Computed values

Formula  Symmetry  System  observed  Theory  Remark  Result
zinc-blende SiGe  F-43m  +2.25% uniaxial strain along [110], other dimensions held  Si0.5Ge0.5 (diamond-type random alloy, Fd-3m): highest zone-centre phonon 490 cm⁻¹ (film, 300 K, Raman scattering)  Tersoff (force field)  without LO-TO splitting  highest phonon wavenumber at q = 0 (without LO–TO splitting) 438 cm⁻¹
monoclinic B₂Ni₃Zn  C2/m, #12  -  -  r2SCAN  -  Re(ε) at 633 nm 2.5; imaginary part of the dielectric function at 633 nm 20
triclinic AgSe  P-1, #2  -  -  r2SCAN  -  convex hull distance ΔE_hull 51 meV per atom; E_coh 2.76 eV atom⁻¹; mass density 6.65 g/cc
orthorhombic Er₃Sb₂Se (103)  Immm, #71  -  -  r2SCAN  -  work function φ 3.29 eV
tetragonal GeK₂MgO₄  I-4, #82  -  -  r2SCAN+D3(BJ)  -  computed band gap Eg 4.46 eV
tetragonal AlB₂Cr₂  P4/mbm, #127  -  -  r2SCAN  -  ρλ product along the least favorable axis 32.2 ×10⁻¹⁶ Ω m²
infinite-layer LaNiO₂  -  at 600 K  -  r2SCAN+U  -  median mean free path of heat carriers 2.8 nm; median velocity of the phonons responsible for heat conduction 3.1 km s⁻¹; thermal-conductivity-weighted median phonon lifetime 1.3 ps
Ag3SiCl2F6  C2/m  -  -  HSE06  -  largest sphere-integrated Ag moment magnitude 0.41 μ_B; largest sphere-integrated Cl moment magnitude 0.13 μ_B